DFT results

When matlockite-type strontium fluoride iodide is calculated with a calculation of Ce³⁺'s light (PBEsol ΔSCF and a learned potential's force constants), the width of each of Ce³⁺'s two emission bands at 300 K is 148 meV.